Calculated properties

| Formula | Space group | Case | lab value | Theory | Average volume per atom [A^3/atom] |
|---|---|---|---|---|---|
| strontium iron rhodium phosphide SrFeRhP₂ | I4̄m2, no. 119 | - | - | MACE-MPA-0 (machine-learned potential) | 18 |
| La2AuN | Cmcm | - | - | r²SCAN | 22 |
| Sc3Ti3In2 | Pm | - | - | r²SCAN | 21 |
| cadmium lead zinc oxide CdPb₃Zn₂O₆ | Cmm2, no. 35 | - | - | r2SCAN+rVV10 | 17 |
| Hf3Fe | Cmcm | - | - | MACE-MPA-0 (machine-learned potential) | 19 |
| Cu₂TeSe₃ | Cc, no. 9 | - | - | r2SCAN+rVV10 | 23 |
| Cd2SiAs4 | I-4 | - | - | r²SCAN | 24 |
| Ca | Im-3m | - | Ca (Fm-3m): volume = 43.93 Å³/atom (298 K, diffraction) | r²SCAN | 43 |
| yttrium ruthenium silicide Y₃RuSi₃ | Pnma, no. 62 | - | - | r²SCAN | 20 |
| rhombohedral Ca3SiO5 | R3m | -3.6% biaxial strain in the (10-10) plane | unstrained Ca3SiO5 (R3m): volume = 13.10 Å³/atom (diffraction) | rigid-ion Morse (force field) | 13 |
| vanadium molybdenum fluoride VMoF₆ | R3̄, no. 148 | +1.5% uniaxial deformation along [112̄0] | - | r²SCAN | 13 |
| niobium gallium sulfide Nb₄GaS₈ | F4̄3m, no. 216 | - | volume = 19.14 Å³/atom (293 K, diffraction) | r²SCAN | 19 |
| tantalum niobium sulfide TaNb₂S₆ | C2/m, no. 12 | - | - | r2SCAN+rVV10 | 20 |
| Rb₂Al₂Sb₂O₇ | P3̄m1, no. 164 | - | - | r²SCAN | 18 |
| BaPdSn intermetallic | P2₁3, no. 198 | - | - | r²SCAN | 31 |
| Ca₂Pd₃In intermetallic | R3̄m, no. 166 | - | - | HSEsol | 20 |
| CsCrVCl6 | P312 | - | - | r2SCAN+U+rVV10 | 29 |
| MgScSn₆ intermetallic | P4/mmm, no. 123 | - | - | SOGGA11 | 26 |
| Cr₄GeAsN₂ | P6̄m2, no. 187 | - | - | r²SCAN | 12 |
| zirconium dodecaboride | Fm3̄m, no. 225 | - | volume = 7.82 Å³/atom (293 K, diffraction) | BEEF-vdW | 8 |
| LiN₃O₄·2H₂O | C2/c, no. 15 | - | - | r2SCAN+rVV10 | 9 |
| potassium actinium neptunium telluride K₃Ac₂NpTe₆ | C2/m, no. 12 | - | - | r2SCAN+rVV10 | 39 |
| thorium tungsten oxide Th₂W₂O₇ | Fd3̄m, no. 227 | - | - | r²SCAN | 14 |
| Ir₁₋ₓCuₓ (x = 0.254) | Fm3̄m, no. 225 | chemically disordered alloy | - | r²SCAN | 14 |